Simulation summary

With HSE06 + spin-orbit coupling, we obtain for electrons in Ba<sub>2</sub>Nb<sub>2</sub>O<sub>7</sub> (space group Cmc2<sub>1</sub>, no. 36) a thermopower S with 1e+18 carriers/cm³ at 600 K of -659 μV/K, a thermopower S with 1e+19 carriers/cm³ at 600 K of -462 μV/K, a thermopower S with 1e+20 carriers/cm³ at 600 K of -269 μV/K and a thermopower S with 1e+21 carriers/cm³ at 600 K of -115 μV/K. With r2SCAN+rVV10, we obtain for Hf<sub>2</sub>Si<sub>3</sub>(114) surface (space group I-4m2, no. 119) a work function of 4.39 eV. With r2SCAN with HSE06 band edges, we obtain for a S atom occupying a P lattice site (S<sub>P</sub>) in magnesium tetraphosphide (space group P2<sub>1</sub>/c, no. 14) (site 4e, (x, y, z) = (0.25, 0.21, 0.75), μ limit with the lowest defect E<sub>form</sub>) a formation energy at the VBM for charge state +1 of 0.70 eV, a formation energy at the VBM for charge state 0 of 1.73 eV and a formation energy at the VBM for charge state -1 of 2.90 eV. With DFT (PBEsol), we obtain for CuAgMnSbS4 (space group I-4) (remark: doubtful: the cell and its end members may not have kept one structure) a mixing energy relative to Cu<sub>2</sub>MnSbS<sub>4</sub> and Ag<sub>2</sub>MnSbS<sub>4</sub> in the I-42m structure of -4.623 meV atom⁻¹. Calculations on LaCuS<sub>2</sub> (space group P2<sub>1</sub>/c, no. 14) with r2SCAN meta-GGA yield a volume per atom of 20.8 Å^3/atom. Measurements on LaCuS2 (P21/c) find a volume of 20.86 Å³/atom (diffraction). With r2SCAN+U shifted to the HSE06 gap, we obtain for BaLa<sub>4</sub>Co<sub>5</sub>O<sub>15</sub> (space group P-1, no. 2) a n (λ = 589 nm, E at 29° to a) of 3.01, an index of refraction at 589 nm for light polarized 24° from the c-axis of 3.14 and a n(589 nm) at 40° from the b axis of 3.66. With r2SCAN meta-GGA, we obtain for Sr<sub>2</sub>SH<sub>2</sub> (space group I4/mmm, no. 139) a formation energy of -1.31 eV atom⁻¹. With r2SCAN+U, we obtain for CrNb<sub>2</sub>O<sub>6</sub> (space group C2/c, no. 15) an electron DOS effective mass of 3.7 m0, a conduction band effective density of states N<sub>c</sub> at 300 K of 1.8e+20 cm⁻³, a splitting between the lowest CB and the next like-spin CB of 0.01 eV, an effective hole mass of 43 m0, a m<sub>dh</sub>* of 23 m0 and an effective valence band density of states (300 K) of 2.8e+21 cm⁻³. Calculations on CuMnO2 (space group C2/m) with r2SCAN+rVV10, Reuss's bound, as under hydrostatic pressure yield a bulk modulus of 119 GPa. As measured, it has a bulk modulus of 116 GPa (monoclinic distorted delafossite, powder, synchrotron XRD in diamond anvil cell). With r2SCAN+rVV10, we obtain for the interface between Pd(111) and Ta-terminated TaN(0001) (ε-TaN structure) an interfacial separation of 1.92 Å. Calculations on AuGe3Te4 (space group Imm2) with r2SCAN+rVV10 yield a density of states at the Fermi level with spin-orbit coupling of 0.30 per eV per atom. Calculations on Ca<sub>2</sub>Co<sub>3</sub>As<sub>4</sub> (space group P-4m2, no. 115) with r2SCAN meta-GGA yield an electronic density of states at the Fermi level N(E<sub>F</sub>) of 0.49 per eV per atom. Calculations on Ca3CoScO6 (space group R-3c) with r2SCAN+U yield a principal component of the electric field gradient at the calcium site of 1.84 ×10²¹ V/m², an asymmetry parameter of the electric field gradient at Ca of 0.45, a modulus of the calcium nuclear quadrupole coupling e²Qq/h of 1.81 MHz, a highest zero-field quadrupole resonance frequency of the Ca nuclei of 0.380 MHz, a principal component of the electric field gradient at the cobalt site of 0.77 ×10²¹ V/m² and an asymmetry parameter of the electric field gradient at Co of 0.00. Calculations on manganese thiochromite (space group C2/m, no. 12) with r2SCAN meta-GGA yield a vibrational Helmholtz energy A<sub>vib</sub> at 50 K of 44 meV atom⁻¹, a vibrational Helmholtz energy A<sub>vib</sub> at 100 K of 42 meV atom⁻¹, a vibrational Helmholtz energy A<sub>vib</sub> at 200 K of 30 meV atom⁻¹, a vibrational Helmholtz energy A<sub>vib</sub> at 298 K of 8 meV atom⁻¹, a vibrational Helmholtz energy A<sub>vib</sub> at 600 K of -99 meV atom⁻¹ and a vibrational Helmholtz energy A<sub>vib</sub> at 1000 K of -300 meV atom⁻¹. With r2SCAN, of the electrons alone, at long wavelengths, we obtain for CdIn<sub>3</sub>AsTe<sub>4</sub> (space group P1, no. 1) a birefringence of 0.030 and a n of 3.043. With r2SCAN meta-GGA, we obtain for HfZrZn (space group I4mm) a Re(ε) at 633 nm of 5.9 and an ε<sub>2</sub> at 633 nm of 27. Calculations on CaIr<sub>2</sub>GaGe (space group P4/nmm, no. 129) with r2SCAN meta-GGA yield an unscreened Drude plasma frequency ħω_p of 4.16 eV, an unscreened plasma energy (minimum over polarisation directions) of 3.67 eV, a lowest-energy plasmon of 14.77 eV, a solar absorptance at zero transmittance of 42 %, a luminous transmittance T<sub>lum</sub> for a 10 nm thin film of 25 % and a width of the hyperbolic frequency range of 0.00 eV. With EAM (force field), we obtain for L12 Pt<sub>3</sub>Ag ((001) plane strained biaxially by +2.4%) a lowest ω<sub>opt</sub>(Γ) (< 0 if imaginary) of 82.36 cm⁻¹. Calculations on Rb<sub>3</sub>Ac<sub>3</sub>PuO<sub>8</sub> (space group R-3m, no. 166) with r2SCAN shifted to the HSE06 gap yield a n<sub>∞</sub> of 1.78, an electronic dielectric constant of 3.16, a n at 589 nm of 1.81, a zero-frequency electronic birefringence Δn(0) of 0.104, a Δn(589 nm) of 0.116 and an Abbe number V<sub>d</sub> of 37. Calculations on ThCr2Si2-type Ni2SmAs2 with r2SCAN meta-GGA yield an Im ε<sub>inter</sub> at ħω = 3 eV of 10 and an Im ε<sub>inter</sub> at ħω = 5 eV of 8.5. Calculations on RhPt<sub>3</sub> (space group Pm-3m, no. 221) with LAK yield a density of electronic states g(E) within roughly 0.2 eV on either side of the Fermi level of 1.815 states/eV per atom and an average Fermi velocity of 3.362 10⁵ m/s. Calculations on C6H9N5Pd (space group P-1) (at 8 GPa) with rVV10 (remark: doubtful) yield a hole effective mass (harmonic mean over directions) of 2.014 m0. With r2SCAN+rVV10, we obtain for BaI<sub>4</sub> (space group P-1, no. 2) a principal component of the electric field gradient at the barium site of 4.62 ×10²¹ V/m², an asymmetry parameter of the electric field gradient at Ba of 0.67, a modulus of the barium nuclear quadrupole coupling e²Qq/h of 26.4 MHz and a highest zero-field quadrupole resonance frequency of the Ba nuclei of 14.1 MHz. With r2SCAN meta-GGA, we obtain for Ni<sub>12</sub>Pt<sub>2</sub>Si<sub>7</sub> (space group P-6, no. 174) an optical absorption per unit volume of a small spherical particle in water between 400 and 700 nm of 18 μm²/μm³ and an optical absorption per unit volume of a small spherical particle in water between 700 and 1350 nm of 6.3 μm²/μm³.